Computed values

KSnCl3 (potassium trichlorostannate) (R3c) was studied in r²SCAN, where its computed lowest direct bandgap equals 3.59 eV.

Li2O15Si7 (Aem2) was studied in r2SCAN+rVV10, where its computed lowest direct bandgap equals 6.05 eV.

BaHg2I2 (P-3m1) was studied in HSE, where its computed lowest direct bandgap equals 2.41 eV.

Cl6F8O4 (P-1) was studied in HSE, where its computed lowest direct bandgap equals 4.10 eV.

Within r²SCAN, Fe4K2O7 (P-31m) is found to have a computed lowest direct bandgap of 1.44 eV. Experimentally, it has an optical gap of 1.44 eV (hexagonal, powder, from absorption edge at 858 nm, UV-visible diffuse reflectance).

VO(OH)2 (vanadyl hydroxide) (Imm2) was studied in HSE, where its computed lowest direct bandgap equals 3.59 eV.

Ag3RbSe2 (P-3m1) was studied in HSEsol, where its computed lowest direct bandgap equals 2.80 eV, its volumetric mass density equals 5.05 g cm⁻³ and its decomposition energy ΔE_d (compound minus competing phases) equals 35 meV/atom.

IIrTe (P21/c) was studied in HSE, where its computed lowest direct bandgap equals 1.10 eV.

Within HSEsol, NaSnAs (P63mc) is found to have a computed lowest direct bandgap of 1.10 eV, a volumetric mass density of 4.49 g cm⁻³ and a decomposition energy ΔE_d (compound minus competing phases) of -26 meV/atom. Experimentally, NaSnAs (P63mc) has a smallest direct gap of 0.76 eV (powder, diffuse reflectance).

Within HSE, FeSe2Tl (I-4m2) is found to have a computed lowest direct bandgap of 1.54 eV.

BaGe3O9Ti (P-6c2) was studied in HSE, where its computed lowest direct bandgap equals 5.16 eV.

Ag2HgGeSe4 (Pmn21) was studied in HSE, where its computed lowest direct bandgap equals 0.58 eV.